Task: estimate the r2SCAN+rVV10 result for C4H4Br2N2 [P-1].
Answer: calculated least direct gap 4.16 eV

Task: estimate the hybrid DFT (HSE06) result for BaEuZnS3 [Cmcm].
Answer: calculated least direct gap 1.15 eV

Task: estimate the r2SCAN+U result for Ni2(SO4)3 [R-3].
Answer: calculated least direct gap 0.45 eV

Task: estimate the r2SCAN+rVV10 result for Rb2Na2PaSe4 [C2/m].
Answer: calculated least direct gap 0.93 eV and calculated band gap with spin-orbit coupling 0.79 eV

Task: estimate the r2SCANh result for orthorhombic AgNbO3 [Pbcm].
Answer: calculated least direct gap 3.01 eV
In the lab, it shows a band gap of 2.8 eV (polycrystal, UV-vis absorption).

Q: What does DFT (r2SCAN) give for Bi5Nb2O12 [C2/m]?
A: The calculated least direct gap is 0.97 eV and the calculated band gap with spin-orbit coupling is 0.75 eV.

Q: What does hybrid DFT (HSE06) give for Cs3AlAs2 [P21/c]?
A: The calculated least direct gap is 1.57 eV and the calculated band gap with spin-orbit coupling is 1.55 eV.

Task: estimate the hybrid DFT (HSE06) result for KTbGeS4 [P21] (remark: 4f levels left out).
Answer: calculated least direct gap 3.54 eV and calculated band gap with spin-orbit coupling 3.48 eV

Q: What does hybrid DFT (HSE06) give for T1-phase NaNbO3?
A: The calculated least direct gap is 3.15 eV and the calculated band gap with spin-orbit coupling is 3.12 eV.
In the lab, NaNbO3 (Pbcm) shows a smallest direct gap of 4.45 eV (295 K, spectroscopic ellipsometry) and a band gap of 3.26 eV.

Task: estimate the hybrid DFT (HSE06) result for Li3AlN2 [Ia-3].
Answer: calculated least direct gap 4.15 eV and calculated band gap with spin-orbit coupling 4.15 eV
Measurements on it find a band gap of 4.4 eV (direct).

Q: What does GW (G0W0 from r2SCAN) give for Sr3ScRhO6 [R-3c]?
A: The calculated least direct gap is 4.39 eV, the quasiparticle weight at valence top is 0.76, the quasiparticle weight at conduction bottom is 0.77, the calculated band gap with spin-orbit coupling is 4.35 eV and the calculated least direct gap with spin-orbit coupling is 4.37 eV.

Q: What does hybrid DFT (HSE06) give for K3Cd2RhO6 [C2/m]?
A: The calculated least direct gap is 1.05 eV.

Task: estimate the hybrid DFT (HSE06) result for TlMnRhSe3 [Cmcm].
Answer: calculated least direct gap 0.58 eV and calculated band gap with spin-orbit coupling 0.50 eV

Task: estimate the hybrid DFT (HSE06) result for SrMgCoF6 [P-31c].
Answer: calculated least direct gap 5.24 eV

Task: estimate the r2SCAN+rVV10 result for Rb3NaAu2Sb2 [Pm].
Answer: calculated least direct gap 1.09 eV and calculated band gap with spin-orbit coupling 0.97 eV

Task: estimate the hybrid DFT (HSE06) result for Ac2TcO5 [I4/m].
Answer: calculated least direct gap 1.96 eV, calculated band gap with spin-orbit coupling 1.88 eV and calculated least direct gap with spin-orbit coupling 1.93 eV